Na2HgSiTe4 [I-4] / DFT (r2SCAN) / net magnetic moment μ: 0.0 μB/atom
orthorhombic RuSi$_2$ [Cmce, orthorhombic], evaluated at temperature T = 600 K / DFT (r2SCAN) / median MFP of heat-carrying phonons: 28 nm / median group speed of heat-conducting phonon modes: 4.1 km/s / κ-weighted median phonon relaxation time: 6.4 ps
Ba3Rh(BO3)3 [R-3] / DFT (r2SCAN) / optical permittivity ε$_{opt}$: 3.79 / phonon contribution to the static permittivity: 6.59 / refraction index: 1.95 / optical anisotropy Δn: 0.136 / sub-gap reflectivity R: 0.103 / electronic polarisability: 24.3 Å³ per formula unit
tetragonal WRu$_2$Pd [P4/mmm, tetragonal] / DFT (PBEsol) / electron-phonon resistivity at 300 K: 11 uOhm cm
orthorhombic Ca$_2$TiO$_4$ [Pnma, orthorhombic] / DFT (r2SCAN) / RMS atomic displacement (O, a axis, 298 K): 0.092 angstrom / rms displacement u$_{rms}$ of O along [010] at T = 298 K: 0.089 angstrom / O c-axis RMS displacement at 298 K: 0.083 angstrom
monoclinic AsSF [P2$_1$/m, monoclinic] / r²SCAN+rVV10 / average electron effective mass: 0.57 m_0
BaAg2S2 [I41/amd] / r²SCAN+rVV10 / E(VB) − E(VB−1): 0.00 eV
Ti2Rh4Ni2B [I4/mmm] / DFT (PBEsol) / DOS within ~0.2 eV of E$_F$: 0.643 states/eV per atom / Hill shear modulus: 97.14 GPa / isotropic Young's modulus in the Voigt–Reuss–Hill (VRH) scheme: 257.1 GPa / C11: 405.0 GPa / C12: 157.5 GPa / C13: 178.4 GPa
CaCu3Al5 [Cmcm] / DFT (r2SCAN) / free-carrier plasma frequency: 4.40 eV / r.m.s. Fermi speed: 6.55 ×10⁵ m/s / ρλ: 17.5 ×10⁻¹⁶ Ω m² / smallest intraband plasma frequency: 3.65 eV / Drude plasma energy (maximum over directions): 5.12 eV / ρ$_{0λ}$ along the best axis: 13.4 ×10⁻¹⁶ Ω m²
trigonal SrMg$_2$Bi$_2$ [P-3m1, trigonal], (10-11) facet, Mg-terminated, with Bi beneath / r²SCAN+rVV10 / outward relaxation of surface Mg atoms relative to the slab center: -0.43 angstrom
Zr4CoSi [P4/mcc] / DFT (r2SCAN) / interband ε$_2$ at 0.5 eV: 86 / interband ε$_2$ at 0.75 eV: 61 / interband ε$_2$ at 1 eV: 41 / interband ε$_2$ at 1.25 eV: 33 / interband ε$_2$ at 1.5 eV: 25 / interband ε$_2$ at 2 eV: 22
orthorhombic perovskite NaUO$_3$ / r²SCAN+U / electric field gradient V$_{zz}$ at Na: -0.72 ×10²¹ V/m² / η of the EFG at Na: 0.27 / magnitude of e²qQ/h at the Na site: 1.81 MHz / highest ν$_{NQR}$(Na): 0.918 MHz
orthorhombic TiNbGaAl [Pmmm, orthorhombic] / vdW-DF3-opt2 / DOS within ~0.2 eV of E$_F$: 0.557 states/eV per atom / Fermi-surface average of v$_F$: 4.770 10⁵ m/s
BaPbTeO6 [P312] / MACE-MPA-0 (machine-learned potential) / C44: 25.03 GPa / polycrystalline Poisson's ratio ν (Hill average): 0.317 / polycrystalline longitudinal sound velocity: 4.373 km/s / transverse sound velocity v$_t$ of the polycrystalline aggregate: 2.263 km/s / Debye temperature derived from elastic moduli: 290.8 K
Pmn21 WTe2(001) on R-3m Bi2Se3(0001) / r²SCAN+rVV10 (remark: this method failed a lab check: work of separation) / ideal work of separation (W$_{sep}$): 0.276 J/m^2
Tl2ZrS3 [P21/m] / HSE06 + spin-orbit coupling / undoped conductivity σ divided by scattering time τ at 900 K: 0.0026 ×10¹⁸ per Ω m s
triclinic C$_{15}$H$_{16}$N$_5$O$_3$ [P-1, triclinic] / r²SCAN+rVV10 shifted to the HSE06 gap / n$_∞$: 1.80 / optical permittivity ε$_{opt}$: 3.26 / refractive index n (λ = 589 nm): 1.94 / birefringence in the long-wavelength limit: 0.262 / birefringence at 589 nm: 0.289 / direct optical absorption onset E$_{onset}$ at 1 μm⁻¹: 2.26 eV
orthorhombic In$_4$GaBi [Immm, orthorhombic] / DFT (r2SCAN) / interband ε$_2$ at 0.5 eV: 169 / interband ε$_2$ at 0.75 eV: 121 / interband ε$_2$ at 1 eV: 91 / interband ε$_2$ at 1.25 eV: 61 / interband ε$_2$ at 1.5 eV: 46 / interband ε$_2$ at 2 eV: 26
hexagonal MnCuGa [P6$_3$/mmc, hexagonal] / DFT (r2SCAN) / mean Mn Bader volume: 12.1 Å3 / mean Cu Bader volume: 14.0 Å3 / mean Ga Bader volume: 15.1 Å3
CaLaPt [P4/mmm] / DFT (r2SCAN) / hyperbolic spectral bandwidth Δ(ħω): 0.00 eV / mean interband ε″ (800–2500 nm): 25
monoclinic Na$_6$BrCl$_5$ [C2/m, monoclinic] / DFT (r2SCAN) / volume: 23 Å³ per atom
zincite (ZnO), tin at the zinc position next to fluorine at the oxygen position / hybrid DFT (HSE06) / pair binding energy (energy cost of separating the pair) for Fermi energy at the valence band edge: -1.19 eV / pair binding energy (energy cost of separating the pair) for Fermi energy at mid-gap: -1.19 eV / pair binding energy (energy cost of separating the pair) for Fermi energy at the conduction band edge: 0.80 eV / pair binding energy (energy cost of separating the pair) for neutral defects: 0.80 eV
DyFe2Ge2 [I4/mmm], (101) surface, ending in half a plane of Dy over Fe / DFT (r2SCAN) / outward relaxation of surface Dy atoms relative to the slab center: -0.35 angstrom
monoclinic MnPd$_{10}$ [C2/m, monoclinic] / DFT (r2SCAN) / elastic tensor component C$_{46}$: -0.3 GPa
Sr2AuSn [P4/mmm] / DFT (r2SCAN) / interband ε$_2$ at 3 eV: 6.9 / interband ε$_2$ at 5 eV: 3.6
Sr2Pt2Ag [Immm] / DFT (r2SCAN) / free-carrier plasma frequency: 4.21 eV / r.m.s. Fermi speed: 7.21 ×10⁵ m/s / ρλ: 21.1 ×10⁻¹⁶ Ω m² / smallest intraband plasma frequency: 3.33 eV / Drude plasma energy (maximum over directions): 5.22 eV / ρ$_{0λ}$ along the best axis: 15.2 ×10⁻¹⁶ Ω m²
rhombohedral Mg$_7$In$_6$ [R-3m, rhombohedral] / DFT (r2SCAN) / interband ε$_2$ at 0.5 eV: 237 / interband ε$_2$ at 0.75 eV: 100 / interband ε$_2$ at 1 eV: 55 / interband ε$_2$ at 1.25 eV: 37 / interband ε$_2$ at 1.5 eV: 23 / interband ε$_2$ at 2 eV: 12
tetragonal MgZnSn$_2$Sb$_4$ [I-4, tetragonal] / r²SCAN+rVV10 / E$_f$: -0.1 eV atom⁻¹
hexagonal BaCo$_2$Ga$_3$Al$_6$ [P6/mmm, hexagonal] / DFT (r2SCAN) / ρ × λ (worst axis): 43.5 ×10⁻¹⁶ Ω m²
rhombohedral YScAu$_4$Ga$_2$ [R-3m, rhombohedral] / DFT (r2SCAN) / spectral reflectance R(λ) at 450 nm: 50 % / spectral reflectance R(λ) at 550 nm: 62 % / spectral reflectance R(λ) at 633 nm: 72 % / spectral reflectance R(λ) at 650 nm: 73 %
tetragonal Sc$_4$Pt$_3$Al$_{16}$ [P4/mmm, tetragonal] / DFT (r2SCAN) / density: 4.99 g/cm3 / energy relative to the most stable decomposition products: 68 meV/atom / cohesive energy E$_c$: 4.60 eV atom⁻¹ / Fermi-level density of states: 0.20 per eV per atom
CoPt3 [Pm-3m], +3% biaxial strain in the (001) plane, other dimensions held / DFT (PBEsol) / net magnetic moment μ: 0.8 μB/atom; vs expt.: unstrained Co0.25Pt0.75 (Pm-3m): saturation moment per atom 0.7 μB